Computed values

formula; symmetry; system; method; V/N [Å³ per atom]; measured
ZrVWC2; R3m; -; DFT-PBEsol; 12.0; -
niggliite (PtSn); -; biaxially strained by -2.4% in the (0001) plane; DFT-PBEsol; 19.4; unstrained PtSn (P63/mmc): volume = 19.91 Å³/atom (diffraction)
La3Pd2; R-3; -; DFT-r2SCAN; 28.2; -
LiCoO2; Pmmn; -; DFT-r2SCAN; 8.0; LiCoO2 (R-3m): volume = 8.04 Å³/atom (298 K, diffraction)
Nb2BAs; P63/mmc; -; DFT-r2SCAN; 14.9; -
FrFeF3; C2/c; -; DFT-HSE06; 20.1; -
Li2DyVO4; Cmmm; -; DFT-r2SCAN; 10.0; -
Ru2VGa; I4/mmm; -; DFT-r2SCAN; 13.3; -
manganese monoxide (MnO); P63/m; -; r2SCAN+U; 16.0; MnO (Fm-3m): volume = 11.02 Å³/atom (diffraction)
Na8Pd3As; R-3m; nonmagnetic calculation; DFT-r2SCAN; 23.6; -
LaCeRu4; F-43m; -; DFT-r2SCAN; 18.2; -
Na2LiI3; Cmc21; -; r2SCAN+rVV10; 37.1; -
IrAgGa6; P-6m2; under an applied pressure of 6 GPa; DFT-PBEsol; 16.2; -
Rb2CuCoCl6; I4/mmm; -; r2SCAN+rVV10; 23.2; -
CsCr2F6; Pnma; -; r2SCAN+U; 15.4; -
NaTiIr2; Fm-3m; -; DFT-r2SCAN; 14.8; -
Li2NiMnO4; Imma; -; r2SCAN+U; 8.6; -
antiperovskite MgCNi3; -; under an applied pressure of 6 GPa; PET-OMAD-S (machine-learned potential); 10.4; -
CdIn2SiP4; I-42m; -; DFT-r2SCAN; 23.5; -
Ga2AlP2N; Cm; -; vdW-DF; 18.2; -
UHfC2; R-3m; -; DFT-r2SCAN; 13.9; -
KCd3Cl7·4H2O; P21/m; -; r2SCAN+rVV10; 15.8; volume = 16.45 Å³/atom (diffraction)
MgIn2SiP4; Pc; -; DFT-r2SCAN; 23.2; -
Ba5FeCr2O8; Pmmm; -; r2SCAN+U; 17.0; -
PdVS2; P63/mmc; -; DFT-r2SCAN; 15.9; -
ordered Mg0.75Zn0.25O; Pm-3m; biaxially strained by -3% in the (001) plane; PET-MAD-S 1.6 (machine-learned potential); 9.0; -
rock-salt yttrium monotelluride; Fm-3m; -; DFT-r2SCAN; 29.3; volume = 28.57 Å³/atom (diffraction)
CaGdAu2; Fm-3m; -; DFT-r2SCAN; 23.4; -
RbTiIO6; P312; -; DFT-r2SCAN; 16.3; -
half-Heusler YNiSb; -; biaxially strained by +3.6% in the (001) plane; PET-OMAD-S (machine-learned potential); 21.7; unstrained YNiSb (F-43m): volume = 20.96 Å³/atom (diffraction)
TiSi3C4; P3m1; -; GFN1-xTB (tight binding); 11.3; -
ordered Sc0.5In0.5N; P4/mmm; -; DFT-PBEsol; 11.9; -